Computed values

According to isotropic Eliashberg theory in PBEsol, Ir1 P1 Y1 (I4_1md) has a superconducting temperature by isotropic Eliashberg theory of 4.7 K. At the isotropic Eliashberg theory in PBEsol level, CaPtSi3 (I4mm) shows a superconducting temperature by isotropic Eliashberg theory of 0.9 K. Experiment gives it a superconducting temperature of 2.3 K (from the heat capacity's onset, on a polycrystal with impurity phases). According to isotropic Eliashberg theory in PBEsol, MgCu2-type BaPt2 has a superconducting temperature by isotropic Eliashberg theory of 0.0 K. At the isotropic Eliashberg theory in PBEsol level, Li1 Se4 Ta2 (P-3m1) shows a superconducting temperature by isotropic Eliashberg theory of 2.4 K. At the isotropic Eliashberg theory in PBEsol level, LaRu2P2 (I4/mmm) shows a superconducting temperature by isotropic Eliashberg theory of 3.0 K. Experiment gives it a superconducting temperature of 4.4 K (single crystal, onset, electrical resistivity). According to isotropic Eliashberg theory in PBEsol, Hg2 K1 Mg2 (I4/mmm) has a superconducting temperature by isotropic Eliashberg theory of 0.3 K. At the isotropic Eliashberg theory in PBEsol level, Heusler Cu2ZrAl shows a superconducting temperature by isotropic Eliashberg theory of 0.1 K. At the isotropic Eliashberg theory in PBEsol level, Nb4 Ru4 Tc1 Y1 (R-3m) shows a superconducting temperature by isotropic Eliashberg theory of 13.2 K. According to isotropic Eliashberg theory in PBEsol, LiNb2N3 (Immm) has a superconducting temperature by isotropic Eliashberg theory of 23.7 K. According to isotropic Eliashberg theory in PBEsol, LaPt2B2C (I4/mmm) has a superconducting temperature by isotropic Eliashberg theory of 5.4 K. Experimentally, LaPt2B2C (I4/mmm) has a superconducting temperature of 10 K (LuNi2B2C type). According to isotropic Eliashberg theory in PBEsol, B1 Be1 Ti1 (P-6m2) has a superconducting temperature by isotropic Eliashberg theory of 0.1 K. At the isotropic Eliashberg theory in PBEsol level, half-Heusler MgPtSb shows a superconducting temperature by isotropic Eliashberg theory of 0.2 K. At the isotropic Eliashberg theory in PBEsol level, Ba1 Pt1 Si3 (I4mm) shows a superconducting temperature by isotropic Eliashberg theory of 1.0 K. When it is measured, the superconducting temperature is 2.25 K (on a polycrystal). According to isotropic Eliashberg theory in r2SCAN, CaPdSi3 (Cmm2) has a superconducting temperature by isotropic Eliashberg theory of 1.6 K. According to isotropic Eliashberg theory in PBEsol, C1 O2 Ti6 (P-31m) has a superconducting temperature by isotropic Eliashberg theory of 10.3 K. At the isotropic Eliashberg theory in PBEsol level, Ge1 Ir1 Li2 (F-43m) shows a superconducting temperature by isotropic Eliashberg theory of 0.4 K. According to isotropic Eliashberg theory in PBEsol, BaCaAl2Si2 (P-6m2) has a superconducting temperature by isotropic Eliashberg theory of 0.7 K. According to isotropic Eliashberg theory in PBEsol, Al1 Be1 Li1 Rh1 (F-43m) has a superconducting temperature by isotropic Eliashberg theory of 1.3 K. At the isotropic Eliashberg theory in PBEsol level, Pb1 Pd1 Te1 (P2_13) shows a superconducting temperature by isotropic Eliashberg theory of 0.0 K. At the isotropic Eliashberg theory in PBEsol level, In1 Ti1 (P4/mmm) shows a superconducting temperature by isotropic Eliashberg theory of 0.0 K. According to isotropic Eliashberg theory in PBEsol, Ge1 Pa1 (Fm-3m) has a superconducting temperature by isotropic Eliashberg theory of 0.0 K. At the isotropic Eliashberg theory in PBEsol level, hcp MoH shows a superconducting temperature by isotropic Eliashberg theory of 1.8 K. At the isotropic Eliashberg theory in PBEsol level, Ni2CuCdN (P4/mmm) shows a superconducting temperature by isotropic Eliashberg theory of 0.0 K.